Calculated properties

Calculations on cubic RbNa2As (#225) with PBEsol yield an elastic modulus C44 of 9.64 GPa, a Poisson's ratio from the Hill-averaged bulk and shear moduli of 0.283, a polycrystalline longitudinal sound velocity of 3.321 km/s, a transverse elastic wave velocity in the polycrystal of 1.826 km/s and a θD from elastic constants of 204.2 K.
With r2SCAN, we obtain for β″-MgAl3 a volume of 17.3 A^3/atom.
Calculations on tetragonal Al2GeS (#122) (for T = 600 K) with r2SCAN yield a lattice thermal conductivity (kL) of 7.6 W/mK, a lattice contribution to thermal conductivity in the isotopically pure limit of 7.7 W/mK, a polycrystalline lattice thermal conductivity (100 nm grain size) of 4.2 W/mK, a phononic thermal diffusivity of 4.1 mm²/s, an isochoric heat capacity per unit volume of 1.83 MJ/(m³ K) and an anharmonic linewidth/frequency (heat-capacity-weighted, %) of 1.9.
With HSE06, we obtain for InP8N14 (Imm2) a calculated E_gap of 4.37 eV.
Calculations on monoclinic KCr5Te8 (#12) with r²SCAN+rVV10 (remark: metallic, and in good metals electrons carry most of the heat) yield a Pugh ratio (K/G) of 1.88, a speed of longitudinal sound waves of 3.38 km/s, a shear wave velocity of 1.89 km/s, a Debye velocity of 2.10 km/s, a ΘD of 209 K and a minimum phonon thermal conductivity of 0.44 W/mK.
With PBEsol, we obtain for CoPt6Fe5 (Cmmm) (at 2.5 GPa) a net spin moment of 1.53 μ_B/atom.
With r2SCAN, we obtain for monoclinic Ca3Ce2ZrN6 (#12) a density of states effective mass for electrons of 9.0 m0, a conduction band effective density of states Nc at 300 K of 6.7e+20 per cm³, an energy separation to the next conduction band of 0.00 eV, a valence-band hole effective mass of 1.4 m0, a mdh* of 3.5 m0 and a VB effective density of states at 300 K of 1.7e+20 per cm³.
With HSE06, we obtain for a random solid solution of ZnSi0.625Ge0.375N2 (#33) a calculated E_gap of 4.32 eV.
With r2SCAN, we obtain for TiNi2B4 (Immm) a Ti-site Vzz of -2.83 ×10²¹ V/m², an EFG asymmetry parameter η at the Ti site of 0.53, an abs(CQ) for Ti of 16.9 MHz, a highest Ti NQR frequency of 3.51 MHz, a Ni-site Vzz of 3.19 ×10²¹ V/m² and an EFG asymmetry parameter η at the Ni site of 0.51.
Calculations on tetragonal CaAu4Zn2 (#139) with r2SCAN yield a Ca 3d partial density of states at the Fermi level per eV per Ca atom of 0.33, an Au 5d partial density of states at the Fermi level per eV per Au atom of 0.053 and a Zn 3d partial density of states at the Fermi level per eV per Zn atom of 0.006.
With r2SCAN, we obtain for tetragonal Co4PtAl5 (#123) (remark: The state that began with all its spins parallel has moments of quite other sizes, and lies 15 meV per spin above this order in r2SCAN, which is far less than in the model. So its spins don't follow the model, and none of these values can be relied on) a paramagnetic Curie–Weiss temperature of 100 K.
With r2SCAN, we obtain for Y4PtAu3 (Pmm2) an intraband plasma frequency of 3.91 eV, a root-mean-square Fermi velocity of 4.61 ×10⁵ m/s, a ρλ of 16.0 ×10⁻¹⁶ Ω m², a lowest free-carrier plasma energy of 3.07 eV, a maximum Drude plasma frequency of 4.37 eV and an electrical resistivity times electron mean free path (ρ·λ) for transport along the best axis of 12.9 ×10⁻¹⁶ Ω m².
Calculations on cubic Ra2UZrO6 (#225) with r²SCAN+U yield a density of states effective mass for electrons of 3.9 m0, a conduction band effective density of states Nc at 300 K of 1.9e+20 per cm³, a gap to the next-higher conduction band in the same spin channel of 0.00 eV, a valence-band hole effective mass of 5.4 m0, a mdh* of 5.2 m0 and a VB effective density of states at 300 K of 2.9e+20 per cm³.
In the lab, Ag2PdO2 (Immm) shows a volume of 13.56 Å³/atom (diffraction). With LDA, we obtain for orthorhombic Ag2PdO2 (#71) a volume of 12.8 A^3/atom.
Calculations on monoclinic Ba2SrGa2As4 (#12) with r²SCAN+rVV10 yield a volume of 27.8 A^3/atom.
Calculations on triclinic C18H24CuN12O10V2 (#2) with r²SCAN+rVV10 yield a formation energy from the elements of -0.32 eV per atom.